Simulation summary

| Crystal | Symmetry | Case | Theory | Remark | Result | expt. |
|---|---|---|---|---|---|---|
| CdTe (cadmium telluride) | - | +2.4% (001) biaxial strain, out-of-plane dimension fixed | PET-OMAD-S (machine-learned potential) | - | strain energy 10.16 meV per atom; half-trace of the in-plane stress tensor (compression negative) 1.851 GPa | - |
| VW2N3 | P-6m2, #187 | - | PET-OMat-S (machine-learned potential) | - | minimum optical phonon frequency ω_min at the Γ point (imaginary modes negative) 86.99 cm-1 | - |
| In4Au | Ccce, #68 | - | PBE | - | density of states within about 0.4 eV of the Fermi energy 0.417 states/eV per atom | - |
| Al4As3N | P-43m, #215 | - | PBEsol | - | atomic volume 19 Å³ per atom | - |
| Zn6SiO8 | Cm, #8 | - | HSE06 | - | theoretical smallest direct gap 2.17 eV; crystal density 4.91 g/cm3; decomposition energy (negative if stable) 150 meV per atom | - |
| GaLiSb | P63/mmc, #194 | - | PBEsol | - | density of states within about 0.2 eV of the Fermi energy 0.206 states/eV per atom; free-carrier plasma energy averaged over all directions 5.407 eV; bare in-plane plasma frequency ωp,ab 4.024 eV; c-axis unscreened plasma energy 7.439 eV; mean ρ0 × λ over crystal directions 17.87 10⁻¹⁶ Ω m²; ρλ perpendicular to the c-axis 26.47 10⁻¹⁶ Ω m² | - |
| Cu3Au-type Cu3Pt | - | at a pressure of 1.5 GPa | PBEsol | doubtful | density of states within about 0.2 eV of the Fermi energy 0.463 states/eV per atom; avg. Fermi velocity vF 5.169 10⁵ m/s | - |
| Eu2IBrF2 | P21/m, #11 | - | r2SCAN+rVV10 | - | incompressibility 29 GPa | - |
| CsCl-type cesium bromide | Pm-3m, #221 | - | PBE+D3(BJ) | - | longitudinal sound speed in the polycrystalline material 2.465 km/s; S-wave velocity of the polycrystalline material 1.420 km/s; elastic Debye temperature θD 137.2 K | longitudinal speed of sound 2.464 km/s (CsCl structure, polycrystal, derived from elastic constants and density, VRH average), transverse speed of sound 1.408 km/s (CsCl type, single crystal, 298 K, Hill average of single-crystal constants, ultrasonic pulse), Debye temperature 149 K (from elastic constants, ultrasonic elastic constants at low temperature) |
| KAg2VS4 | I-42m | - | r2SCAN | - | crystal density 3.84 g/cm3; decomposition energy (negative if stable) 17 meV per atom; atomization energy per atom 3.67 eV per atom | - |
| ScCdRbTe3 | Cmcm, #63 | - | PBEsol | - | crystal density 5.30 g/cm3 | - |
| BeMgNa2F6 | Fm-3m, #225 | - | r2SCAN | - | net magnetic moment μ 0.0 μ_B/atom | - |
| SnClF (tin(II) chloride fluoride) | P21/m, #11 | - | r2SCAN+rVV10 | - | highest Γ-point phonon frequency without LO–TO splitting 333 cm-1; Raman shift of the strongest line from 120 to 400 cm⁻¹ 259 cm-1; Raman scattering efficiency of the strongest peak in the 120–400 cm⁻¹ range 847.6 10⁻⁹ per cm and steradian; total Raman scattering efficiency in the 120–400 cm⁻¹ range (excluding LO modes) 1311.2 10⁻⁹ per cm and steradian; Raman area ratio A_peak/A_total (strongest peak within 120–400 cm⁻¹ over full spectrum) 61 % | - |
| NbAg2KSe4 | I-42m, #121 | - | HSE06 | - | theoretical smallest direct gap 0.63 eV | - |
| MgCsAs | P4/nmm, #129 | - | r2SCAN+rVV10 | - | theoretical electronic band gap 1.5 eV | - |
| Ba5Bi2O11 | Amm2, #38 | - | G0W0@HSE06 | - | lowest direct QP gap from one-shot GW starting from HSE06 3.89 eV; smallest vertical gap relative to the band gap Eg, both from HSE06-based G₀W₀ 0.02 eV | - |
| zinc-blende InP | F-43m | -0.75% uniaxial strain along [001] | revPBE | - | atomic volume 27 Å³ per atom | unstrained InP (F-43m): volume 25.03 Å³/atom (diffraction) |
| Ag2BrCl | R-3m, #166 | - | HSE06 with spin-orbit coupling | - | Eg,dir − Eg (HSE06+SOC) 0.00 eV; HSE06 band gap reduction due to spin-orbit coupling 0.08 eV | - |
| Pb2CdTe3 | P-3m1 | - | PET-OMAD-S (machine-learned potential) | - | incompressibility 43 GPa | - |
| ullmannite-type IrSbSe | - | - | PBE | - | net magnetic moment μ 0.0 μ_B/atom | - |
| 4H-zinc sulfide | - | input structure in space group P63mc | PBEsol | - | incompressibility 79 GPa | ZnS (zincblende, F-43m): bulk modulus 76 GPa |
| CuNaSe | P4/nmm, #129 | temperature: 300 | PET-MAD, anharmonic (SCPH), on a structure that the potential relaxed and DFT didn't | - | minimum static SCPH frequency in the supercell at 300 K with a machine-learning interatomic potential 31 cm-1; static ω of the softest cell-doubling phonon (T = 300 K, SCPH, ML potential) 31 cm-1; SCPH anharmonicity score at 300 K computed with a machine-learned interatomic potential 0.44; vibrational free energy F_vib at T = 300 K (SCPH, ML potential) -44.1 meV per atom; dynamical stabilization temperature (SCPH, machine-learned potential) 0.0 K | - |
| K3SbS4 | I-43m | no spin | PBE | - | formation energy per atom -0.9 eV per atom | - |
| SnZnO2 | I4mm, #107 | - | LDA | - | theoretical electronic band gap 1.3 eV | - |